formula, symmetry, case, method, remark, result, lab value
Ca2Rh3GaSi4, P-4m2, -, r2SCAN, -, interband ε2 (3 eV) 10; interband ε2 (5 eV) 6.6, -
BaBi2O4, C2/m, "Ni on Bi's site, site 4i at 0.43 0 0.74, in the growth that favours it most", r²SCAN+rVV10 with HSE06 band edges, -, formation energy with Fermi level in mid gap 1.53 eV, -
In4NAs3, Amm2, "biaxial ε∥ = -0.75%, (001) plane", r2SCAN, -, lattice constant a 4.077 Å; lattice constant b 8.220 Å; lattice constant c 11.78 Å; density 5.871 g/cm³; mean distance to the nearest neighbour 2.408 Å; shortest distance from As to its first shell of neighbours 2.551 Å, -
AgCuInGaTe4, I-4, -, r²SCAN+rVV10 and r²SCAN, -, mean electronic permittivity 10.88, -
KNaNbBr6, P-31c, -, r²SCAN+rVV10, -, "electrons per atom (filled shells, K 3p) 6.0; band centre from the valence band top (filled shells, K 3p) -13.59 eV; electrons per atom (filled shells, Nb 4d) 3.6; electrons per atom (filled shells, Br 4p) 5.4; band centre from the valence band top (filled shells, Br 4p) -3.10 eV", -
KCe2NbO6, C2/m, -, r²SCAN+U, -, largest spin moment within a sphere 0.93 μB, -
NiThI, C2/m, -, r²SCAN+rVV10, -, quadrupole coupling size (Th) 1213 MHz; highest NQR line (Th) 338 MHz; field gradient Vzz (I) 4.87 ×10²¹ V/m²; field gradient's asymmetry (I) 0.59; quadrupole coupling size (I) 81.0 MHz; highest NQR line (I) 22.9 MHz, -
Zr3Zn, Pm-3m, -, PBEsol, -, lowest optical phonon at the zone centre (negative if imaginary) 151.2 cm⁻¹; electron-phonon coupling constant λ 0.496; electrons' mean free path at 300 K 3.670 nm, -
type-II clathrate Ge, -, -, r2SCAN, -, bulk over shear modulus 1.43; longitudinal sound speed 5.09 km/s; transverse sound speed 3.06 km/s; mean sound speed 3.39 km/s; Debye temperature 340 K; minimum lattice thermal conductivity 0.71 W/(m K), "Ge (3-layer polytype, Fd-3m): Debye temperature = 360 K (calorimetric, fitted where Cm = half of 3R); Ge (cubic, Fd-3m): longitudinal speed of sound = 5.295 km/s (0 K), transverse speed of sound = 3.207 km/s (0 K)"
Fe3Ni3Pt8In2, Fmm2, -, PBEsol, -, density of states within about 0.4 eV of the Fermi level 0.766 states/eV per atom; spin polarisation near the Fermi level -33.84 %; largest spin moment on one atom 3.087 μB; energy of mixing from Fe3Pt4In and Ni3Pt4In in the Pmmm structure -44.46 meV/atom, -
BaMgRu2O8, P-3, -, r2SCAN, -, shear modulus 22.4 GPa; Young's modulus 51.3 GPa; Poisson ratio 0.14; density 4.39 g/cm³; hydrostatic bulk modulus 21.2 GPa; universal anisotropy index 0.82, -
SiP, R3m, -, HSE06, -, calculated band gap 1.23 eV, SiP (Cmc21): band gap = 1.71 eV
CsCl-type TmTl(100)/orthorhombic As2O5(100) stack, -, -, r²SCAN+rVV10 with HSE06 band edges, this method failed a lab check: a barrier's change between two metals on one substrate; 4f levels left out, electron barrier 0.0200 eV; hole barrier 3.77 eV, -
ZnGa2SnN4, I-4, -, PET-OMAD-S+D3(BJ) (machine-learned potential), -, bulk modulus 169 GPa, -
FeTaF6, Fm-3m, "uniaxial ε_[001] = +2%, ε⊥ = 0", PBEsol, -, lowest optical phonon at the zone centre (negative if imaginary) 49.44 cm⁻¹, -
C24H24MnN6O4, P-1, -, r²SCAN+rVV10, -, volume 8.8 Å³/atom, -
amorphous Sb42Ge13Se34Te11, -, -, r²SCAN with HSE06's shift, a learned potential made the glass, refractive index at 1550 nm 4.510, -
AgAlTe2, Pmn2_1, "biaxial ε∥ = -1.6%, (100) plane", r2SCAN, -, "energy relative to the unstrained cell 3.453 meV/atom; mean in-plane stress, positive in tension -1.108 GPa", -
HgCd2S3, Cc, "N on S's site, site 4a at 0.37 0.25 0.63", r²SCAN+rVV10 with HSE06 band edges, -, transition level above valence band (+3/+2) 0.28 eV; transition level below conduction band (+3/+2) 1.24 eV, -
Mg2Rh12As7, P-6, -, r2SCAN, -, volume 15.3 Å³/atom, -
λ-MnO2, -, -, r²SCAN+U, without scattering by spins, lattice thermal conductivity along a at 300 K by the Boltzmann equation in r2SCAN+U 49.58 W/(m K); lattice thermal conductivity along b at 300 K by the Boltzmann equation in r2SCAN+U 49.58 W/(m K); lattice thermal conductivity along c at 300 K by the Boltzmann equation in r2SCAN+U 49.58 W/(m K); lattice thermal conductivity in its best direction at 300 K by the Boltzmann equation in r2SCAN+U 49.58 W/(m K); mean lattice thermal conductivity with one isotope of each element at 300 K by the Boltzmann equation in r2SCAN+U 49.64 W/(m K), "MnO2 (α, I4/m): thermal conductivity = 0.65 W/(m K) (300 K, n-type, hydrothermally synthesized sample)"
TaRh, Cmmm, -, PBEsol, "doubtful: the average over energy may be far from the value at the Fermi level itself, and can even change the other way", density of states within about 0.2 eV of the Fermi level 0.820 states/eV per atom, -
BaCo2Sn4O11, C2/c, -, HSE06, -, calculated band gap 2.46 eV, -
CaAg2TiF8, P2/m, -, r2SCAN, has imaginary modes, most imaginary phonon frequency -78 cm-1; highest phonon frequency 667 cm-1; highest longitudinal phonon frequency at gamma 667 cm-1, -